Calculated properties

SrAlGeH (P3m1) by hybrid DFT (HSE06) → ΔEf -0.6 eV atom⁻¹
2.5 nm HfO2 film on 0.4 nm SiO2 with a top electrode of TiN and 3 N in the oxygen atomic layer by LDA → gate voltage at threshold 0.0462 V, log10 gate leakage -4.11 A/cm², effective work function 4.25 eV, work of separation (WoS) 7.79 J/m2
tetragonal TlInSe2 by DFT-PBEsol → lowest zone-center optical phonon frequency (negative if imaginary) 18.63 cm^-1, mean κ_lat (T = 300 K) 0.612 W/(m·K), κ_lat ⊥ c at room temperature 0.318 W/(m·K), c-axis lattice thermal conductivity at room temperature 1.201 W/(m·K), average lattice thermal conductivity of the isotopically pure crystal at room temperature 0.616 W/(m·K)
TaPt3 (Pmmn) by DFT (r2SCAN) → volume per atom 16 Å^3/atom; vs experimental value: volume 15.39 Å³/atom (diffraction)
LaAc3Fe4O12 (Im-3m) by hybrid DFT (HSE06) → ΔEf -2.7 eV atom⁻¹
MgAgAs-type YAuPb by DFT (r2SCAN) → ρ 10.43 g/cm^3, formation energy with respect to competing phases -97 meV per atom, cohesive energy Ec 4.28 eV atom⁻¹, total DOS at the Fermi energy 0.03 per eV per atom
Ra2LaTaO6 (I4/m) by hybrid DFT (HSE06) → computed minimum vertical gap between the valence and conduction bands 5.06 eV, ρ 8.67 g/cm^3
Ni3Cl5Br (Cm), freestanding sheet, layer number N = 1 by rev-vdW-DF2 → cleavage energy Ecl 0.2 J/m2
MgZn2Se2S (P3m1), temperature: 300 by Boltzmann equation in PET-MAD, on a structure that the potential relaxed and DFT didn't → coherence fraction κC/κL at room temperature (MLIP, BTE) 2 %, four-phonon scattering rate normalized to the total rate for heat-carrying phonons at room temperature (BTE with MLP force constants) 11 %, phonon mean-free-path at a normalised accumulated thermal conductivity of 0.5 at room temperature (Peierls–Boltzmann equation, ML interatomic potential) 82.7 nm
MgIrIn2 (Cmcm) by DFT (r2SCAN) → ΔEf -0.3 eV atom⁻¹
Th2BC2 (I4/mmm), treated as non-magnetic by DFT (r2SCAN) → ΔEf -0.4 eV atom⁻¹
CaZnPF (R-3m) by DFT (r2SCAN) → volume per atom 17 Å^3/atom